Computed values

Experiment gives PuRu (Pm-3m) a = 3.364 Å (diffraction) and a density of 14.87 g/cm³ (CsCl type, from X-ray cell).
Q: What does PBEsol give for PuRu (Pm-3m) (remark: doubtful)?
A: The lattice parameter a is 3.322 Å, the density ρ is 15.63 g cm⁻³, the average nearest-neighbor distance is 2.877 Å, the shortest bond length from Pu to its first coordination sphere is 2.877 Å and the largest Pu–ligand distance in the first coordination shell is 2.877 Å.

In experiments on CrB4 (Immm), a = 2.866, b = 4.744, c = 5.477 Å (diffraction, on the paper's own axes). In experiments on unstrained CrB4 (Pnnm), the density is 4.25 g/cm³ (theoretical density).
Task: estimate the r2SCAN result for chromium tetraboride (Immm) ((001) plane strained biaxially by +1.6%).
Answer: lattice parameter a 2.894 Å, b lattice parameter 4.808 Å, unit-cell parameter c 5.446 Å, density ρ 4.174 g cm⁻³, average nearest-neighbor distance 1.800 Å and shortest bond length from B to its first coordination sphere 1.728 Å

Task: estimate the r2SCAN result for YHfP2 (R-3m).
Answer: lattice parameter a 3.827 Å, unit-cell parameter c 18.97 Å, density ρ 6.820 g cm⁻³, average nearest-neighbor distance 2.683 Å and minimum interatomic distance 2.648 Å

Measurements on Sr3Ga3TaSi2O14 (P321) find a = 8.293, c = 5.078 Å (diffraction).
Q: What does HSEsol give for langasite-type strontium tantalum gallium silicate?
A: The lattice parameter a is 8.241 Å and the unit-cell parameter c is 5.038 Å.

Task: estimate the r2SCAN result for Sr2AuBiO6 (C2/m).
Answer: lattice parameter a 11.36 Å, b lattice parameter 5.587 Å, unit-cell parameter c 5.154 Å, density ρ 7.431 g cm⁻³, average nearest-neighbor distance 2.095 Å and β (conventional cell) 112.3 °

Q: What does r2SCAN give for Cu2SO3 (P21/c)?
A: The lattice parameter a is 4.244 Å, the b lattice parameter is 7.283 Å, the unit-cell parameter c is 9.475 Å, the density ρ is 5.022 g cm⁻³, the average nearest-neighbor distance is 1.708 Å and the β (conventional cell) is 110.7 °.

Task: estimate the r2SCAN+rVV10 result for Ge2SeTe (Pmn21).
Answer: lattice parameter a 3.971 Å, b lattice parameter 11.31 Å, unit-cell parameter c 4.638 Å, density ρ 5.609 g cm⁻³ and average nearest-neighbor distance 2.640 Å

Experiment gives LiAlO2 (P41212) a = 5.168, c = 6.256 Å (single crystal, 298 K, single-crystal neutron diffraction).
Q: What does SCAN give for lithium metaaluminate (P41212)?
A: The lattice parameter a is 5.152 Å and the unit-cell parameter c is 6.232 Å.